crystal	symmetry	case	functional	remark	result	experiment
zinc blende gallium antimonide	F$\bar{4}$3m	+2% (110) biaxial strain, out-of-plane dimension fixed	mBJ	-	theoretical band gap 0.49 eV	unstrained GaSb (cubic, F-43m): band gap = 0.7 eV (300 K)
Y$_{3}$LiSiSe$_{6}$S	P6$_{3}$	-	r2SCAN, of the electrons alone, at long wavelengths	-	birefringence 0.027	-
ZnCd$_{2}$Te$_{3}$	Cc	-	r2SCAN+rVV10	-	net moment 0.00 μB/atom	-
scandium oxyhydroxide	Cmc2$_{1}$	-	HSE06	-	theoretical band gap 6.32 eV	-
Li2TiO3	Imm2	-	G0W0@r2SCAN, before the exciton	-	theoretical band gap by G0W0, before the exciton 4.79 eV	-
(11$\bar{2}$0) HgCdS$_{2}$ surface	R3m	10.5 Å slab	PBE0@PBE	-	surface electron affinity 4.33 eV	-
SnHfCu$_{4}$O$_{8}$	P2/m	-	PBE	-	density 6.842 g/cm³; mean distance to the nearest neighbour 1.982 Å; lattice constant a 5.204 Å; lattice constant b 3.107 Å; lattice constant c 10.25 Å; β of the conventional cell 95.87 °	-
sodium orthovanadate	P2$_{1}$	-	a learned potential, harmonic, on a structure that the potential relaxed and DFT didn't	-	lowest optical phonon at Γ (negative if imaginary) by a learned potential 78 cm⁻¹; highest phonon at Γ without the LO shift by a learned potential 883 cm⁻¹; lowest phonon among the waves that double the cell (negative if imaginary) by a learned potential 42 cm⁻¹; most imaginary phonon (negative, or 0 if there is none) by a learned potential 0 cm⁻¹; top of the phonon spectrum by a learned potential 950 cm⁻¹; mean phonon frequency by a learned potential 330 cm⁻¹	-
L12 InPt$_{3}$	-	(001) plane strained biaxially by -1.5%	PBEsol	-	density 18.48 g/cm³; mean distance to the nearest neighbour 2.781 Å; shortest distance from In to its first shell of neighbours 2.781 Å; longest distance from In to its first shell of neighbours 2.829 Å; strain normal to the (001) plane 1.853 %	unstrained InPt3 (yixunite, Pm-3m): density = 18.33 g/cm³ (given as specific gravity)
PbGeF$_{8}$	C2/m	-	PBE0	-	theoretical smallest direct gap 5.003 eV	-
NbZrCN	P3m1	-	PET-MAD-S 1.6 (machine-learned potential)	-	energy of formation -1.24 eV/atom	-
zinc blende cadmium telluride	-	(001) plane strained biaxially by +1%	PBEsol	-	density 5.788 g/cm³; mean distance to the nearest neighbour 2.818 Å; shortest distance from Te to its first shell of neighbours 2.818 Å; longest distance from Te to its first shell of neighbours 2.818 Å; strain normal to the (001) plane -1.362 %	unstrained CdTe (cubic, F-43m): density = 5.85 g/cm³
cubic potassium hexabromorhenate	-	-	r²SCAN	-	density 4.33 g/cm³; energy above competing phases -75 meV/atom; cohesive energy 3.11 eV/atom	density = 4.4 g/cm³ (J1_1 type, X-ray density)
AuSrBaLi	Pmmn	-	phonons alone in PBEsol, at 300 K	-	mean free path of electrons at 300 K 5.6 nm	-
Al$_{3}$LiB$_{2}$O$_{8}$	P2$_{1}$/c	neutral $\mathrm{V_{B}}$ center, at the B-rich extreme	r²SCAN	-	defect formation energy 10.43 eV	-
sodium tungstate	C2/c	-	r²SCAN	-	static permittivity 9.0	Na2WO4 (Fd-3m): static permittivity = 5.6 (powder, microwave dielectric measurement at 13.1 GHz)
tetragonal platinum(II) sulfide	-	(001) plane strained biaxially by -1%	PBE	-	energy relative to the unstrained cell 1.947 meV/atom; mean in-plane stress, positive in tension -1.552 GPa	-
fluorite-type Ga$_{2}$Au	-	at 5 gigapascals	r²SCAN	without LO-TO splitting	top optical phonon 167 cm-1	-
(0 0 1) AlBaSi surface	P4/nmm	-	PBE	-	work function 2.21 eV	-
zinc blende gallium arsenide	F$\bar{4}$3m	-	LDA	-	volume 22.5 Å³/atom	volume = 22.59 Å³/atom (diffraction)
Ta2WCN2	P3m1	-	r²SCAN	-	theoretical band gap 0.00 eV	-
AlB$_{2}$N$_{2}$P	I$\bar{4}$m2	-3.6% uniaxial strain parallel to [100]	rev-vdW-DF2	-	mean electron mass 0.34 m_e	-
FeAgCs$_{3}$O$_{4}$	C2/c	-	r²SCAN	-	largest atomic moment 3.61 μB; magnetisation 0.00 T; lead of parallel spins over the best other order -3 meV per magnetic atom	-
SrIrSi	P213	-	PBEsol	-	logarithmic mean energy of the phonons that couple 4.9 meV; London penetration depth without defects 96 nm; coherence length without defects 13 nm; spread of the superconducting gap over the Fermi surface 11 %; product of λ and the phonons' mean square energy 344 meV²	-
sodium carbonate	Cc	-	PBE0	-	theoretical band gap 6.82 eV	-
LaPd2Ga	Pnma	(101) surface	r²SCAN	-	work function 2.76 eV	-
V$_{4}$PdS$_{8}$	I$\bar{4}$m2	-	r²SCAN	-	volume 17.7 Å³/atom	-
Ge2SSe	P21/m	sheet, 1 layer	rev-vdW-DF2	doubtful	cleavage energy 0.50 J/m2	-
LiKTe	P4/nmm	+2% uniaxial strain parallel to [001]	PBEsol	-	lowest optical phonon at the zone centre (negative if imaginary) 67.31 cm⁻¹; mean lattice thermal conductivity at 300 K 2.201 W/(m K); lattice thermal conductivity across the c axis at 300 K 2.637 W/(m K); lattice thermal conductivity along the c axis at 300 K 1.328 W/(m K); mean lattice thermal conductivity at 300 K with a single isotope of each element 2.284 W/(m K)	-
Rh$_{2}$CsSi$_{2}$	I4/mmm	-	r2SCAN+rVV10	-	density 5.52 g/cm³; energy above competing phases 130 meV/atom; cohesive energy 4.96 eV/atom; states at Fermi level 0.41 per eV per atom	-
FeCrO3	R-3	-	r2SCAN+U	-	largest atomic moment 3.90 μB; magnetisation 0.47 T; lead of parallel spins over the best other order -143 meV per magnetic atom	-
TaHf$_{2}$C$_{3}$	P$\bar{3}$m1	-	PBEsol	without LO-TO splitting	top optical phonon 660 cm-1	-